Calculations on Co5B2 (Cmmm, No. 65) with r²SCAN (remark: doubtful: it relaxed to a cell whose proportions differ from the given one's by over 8%) yield an enthalpy of formation of -0.09 eV per atom.
With QSGW, we obtain for diyttrium triselenide (P-3m1, No. 164) (+1.5% shear strain between [1-100] and [0001]) a computed band gap Eg of 2.20 eV.
With PBEsol, we obtain for ordered TaGe0.5Si1.5 (Cm, No. 8) (on the lattice of W2GeSi3) a density of states N(E) averaged over approximately EF ± 0.2 eV of 0.265 states/eV per atom, a ħω_p (directional average) of 5.738 eV and a direction-averaged ρλ of 12.64 10⁻¹⁶ Ω m².
With r²SCAN, we obtain for ordered In0.5Ga0.5Sb0.75As0.25 (P3m1, No. 156) (+3% biaxial strain in the (0001) plane, other dimensions held) a lowest q = 0 optical phonon frequency ν_opt (minus sign if imaginary) of 32.42 cm^-1.
With DD-RSH-CAM, we obtain for bismuth tungsten oxide (Aea2, No. 41) (+1% biaxial strain in the (100) plane) a computed band gap Eg of 4.31 eV.
Calculations on Ca2ZnGe3 (Fddd, No. 70) with r²SCAN yield a volumetric mass density of 4.56 g/cc, an energy relative to competing phases of 53 meV/atom, a cohesive energy Ec of 3.42 eV per atom and a N(EF) of 0.28 per eV per atom.
With r²SCAN, we obtain for ordered MgS0.6Se0.2Te0.2 (Imm2, No. 44) (at 2 GPa) a largest Te–ligand distance in the first coordination shell of 2.706 Å and a change in cell volume of -3.522 %.
With r²SCAN, we obtain for Dy2Tl (Pmmn, No. 59) a volume-specific absorption cross-section σ_abs/V of a small sphere in H₂O (400–700 nm) of 18 μm²/μm³ and a volume-specific absorption cross-section σ_abs/V of a small sphere in H₂O (700–1350 nm) of 4.8 μm²/μm³.
Calculations on Mn8PoO16 (P-1, No. 2) with r2SCAN+U yield a net spin moment with SOC of 26.04 μB per formula unit.
Calculations on a-Y0.37Si0.33Al0.3O1.317N0.232 with r2SCAN+rVV10 (remark: a learned potential made the glass) yield a harmonic specific heat at 500 K of 0.716 J g⁻¹ K⁻¹ and a harmonic specific heat at 600 K of 0.751 J g⁻¹ K⁻¹.
Calculations on Cu2MnBr8 (P-1, No. 2) with r2SCAN+U+rVV10 yield an energy above the convex hull of 67 meV/atom and a volumetric mass density of 4.53 g/cc.
Calculations on A15 V3Sb(100) with r²SCAN yield a surface energy of 2.23 J/m2.
Calculations on Si2O3Br2 (I213, No. 199) with HSE06 yield a computed band gap Eg of 6.02 eV.
Calculations on barium calcium niobate(01-12) (P-3m1, No. 164) (a half-occupied layer of O termination above BaNb, from the bulk band edges) with r²SCAN yield a surface IP of 5.54 eV.
Calculations on NdMnB4 (Pbam, No. 55) with r²SCAN yield a maximum atomic-sphere spin moment excluding 4f moments of 2.55 μB and an energy of the lowest competing magnetic order relative to the lowest altermagnetic order of -7.4 meV per magnetic atom.
With r2SCAN+SOC, we obtain for MnFe2Sn3 (Cmmm, No. 65) a spin-only magnetisation of 0.79 T.
With r²SCAN, we obtain for ordered Ba1.5Sr0.5NF (Cm, No. 8) an elastic constant C44 of 29.8 GPa, an elastic constant C55 of 16.5 GPa, an elastic constant C66 of 23.9 GPa, an elastic constant C15 of 1.4 GPa, an elastic constant C25 of -1.6 GPa and an elastic constant C35 of -6.7 GPa.
Calculations on VCu2 (I4/mmm, No. 139) with r²SCAN yield a bare plasma frequency ωpl of 5.02 eV, a root mean square (RMS) electron velocity on the Fermi surface of 4.36 ×10⁵ m/s, a ρλ of 8.94 ×10⁻¹⁶ Ω m², a lowest Drude plasma frequency of 4.69 eV, a largest intraband plasma frequency of 5.18 eV and a ρ × λ (best axis) of 8.53 ×10⁻¹⁶ Ω m².
Calculations on ZnIn (Pm-3m, No. 221) with r²SCAN yield an imaginary part of the interband dielectric function at 0.5 eV of 198, an imaginary part of the interband dielectric function at 0.75 eV of 57, an imaginary part of the interband dielectric function at 1 eV of 20, an imaginary part of the interband dielectric function at 1.25 eV of 11, an imaginary part of the interband dielectric function at 1.5 eV of 7.5 and an imaginary part of the interband dielectric function at 2 eV of 3.0.
Calculations on a W dopant on a Nb site in tetragonal dysprosium orthoniobate with DD-RSH-CAM (remark: 4f levels left out) yield an E(+/0) - E_VBM of 4.44 eV and an E_CBM - E(+/0) of 2.18 eV.
Calculations on Zr2Nb2CO3 (Cmmm) with MACE-MPA-0 (machine-learned potential) (remark: doubtful: it relaxed to a cell whose proportions differ from the given one's by over 8%) yield a lowest q = 0 optical phonon frequency ν_opt (minus sign if imaginary) of -49.41 cm^-1.
With r2SCAN+rVV10, we obtain for a self-trapped hole (STH) in Ag2CdSiSe4 (I-42m, No. 121) (remark: no self-trapped carrier was found) an E_trap of 0.00 eV.
Calculations on BaRh2(P2O7)2 (P-1, No. 2) with r²SCAN yield an electron effective mass at 6° from the b axis of 1.1 mₑ, an electron effective mass at 6° from c* of 7.7 mₑ and an effective mass of conduction electrons along a direction inclined 13° to the reciprocal lattice vector a* of 46 mₑ.
In experiments on Ba2BiTaO6 (R-3), the band gap is 3.2 eV (film, 40 nm, optical absorption). With r2SCAN-L, we obtain for Ba2BiTaO6 (C2/m) (+3% biaxial strain in the (100) plane) a computed band gap Eg of 2.63 eV.
Calculations on ScZr5 (P-62m, No. 189) with r²SCAN yield an unscreened free-carrier plasma energy ħω_p of 3.13 eV, an unscreened plasma energy (minimum over polarisation directions) of 2.82 eV, a lowest plasmon energy ħω_pl of 7.38 eV, a Q_LSP (−ε′/ε″) at 633 nm of 0.06, a percentage of solar radiation absorbed by an opaque slab of 38 % and a visible light transmission (VLT) through a 10 nm film of 16 %.
With HSE06, we obtain for SiSeS(010) (Ima2, No. 46) (Se termination above S, from the bulk band edges) a surface electron affinity of 3.32 eV.
With r²SCAN, we obtain for Ni5PdTe8 (F-43m, No. 216) an enthalpy of formation of -0.24 eV per atom.
With r²SCAN, we obtain for LaNbAsO (P4/nmm) a computed band gap Eg of 0.00 eV.
With r²SCAN, we obtain for ordered W0.5Mo0.5 (Cm, No. 8) an elastic constant C11 of 509 GPa, an elastic constant C12 of 183 GPa, an elastic constant C13 of 199 GPa, an elastic constant C22 of 525 GPa, an elastic constant C23 of 181 GPa and an elastic constant C33 of 510 GPa.
Calculations on aluminum antimonide (110) covered by actinium dihydride (110) with r2SCAN+rVV10 yield a minimum atom–atom distance between film and substrate of 2.99 Å and an interfacial dipole shift of -2.22 eV.
Calculations on C6H8N2O4S (P21/m, No. 11) with rVV10 (remark: doubtful) yield a reciprocal of the direction-averaged inverse hole effective mass of 7.406 mₑ.
Calculations on RbMn5S8 (P1, No. 1) with r²SCAN yield an electron band mass of 1.20 mₑ.